Computed values

Compound & Symmetry & System & Theory & Remark & Result & experiment \\
\hline
Ba$_3$SeTe$_2$ & P$\bar{3}$m1, #164 & - & r2SCAN + SOC & - & S$_{undoped}$(900 K) with DOS scattering -484 μV K⁻¹ & - \\
bismuth orthotantalate (BiTaO$_4$) & Pnna, #52 & W dopant on a Ta site ($\mathrm{W_{Ta}}$) & DD-RSH-CAM & - & E(+/0) - E$_{VBM}$ 3.74 eV; E$_{CBM}$ - E(+/0) 1.48 eV & - \\
Al$_8$Ru & I4/mmm, #139 & - & DFT-r2SCAN & - & ħω_p 6.16 eV; root-mean-square Fermi velocity 7.30 ×10⁵ m/s; electrical resistivity times electron MFP 10.1 ×10⁻¹⁶ Ω m²; minimum plasma energy ħω_p 5.55 eV; highest plasma frequency ω$_p$ in any direction 7.22 eV; ρλ product along the best axis 7.99 ×10⁻¹⁶ Ω m² & - \\
AlAs$_5$Ga$_2$In$_2$ & I$\bar{4}$m2, #119 & - & SCAN+rVV10 & - & direction-averaged hole mass m$_h$ (harmonic mean) 0.097 m_0 & - \\
Ca6Pd2In & Immm & - & DFT-r2SCAN & - & nearest-neighbour Pd–Pd distance 2.84 angstrom; shortest Ca–Pd distance 2.93 angstrom; shortest Pd–In distance 3.13 angstrom; shortest Ca–In distance 3.29 angstrom & - \\
MnF4 & Pnma & - & DFT-HSE06 & - & calculated VBM–CBM gap 3.5 eV & - \\
Pd/amorphous SiO$_2$ & - & - & DFT-r2SCAN & a learned potential made the glass & eWF 4.82 eV; workfunction of the detached gate metal 4.95 eV; work of separation with slabs frozen at the interface geometry 0.478 J m-2 & - \\
baddeleyite (zirconium(IV) oxide) & - & - & DFT-HSE06 & - & calculated minimum direct band gap 5.26 eV & smallest direct gap = 5.3 eV (monoclinic, electron energy loss spectroscopy) \\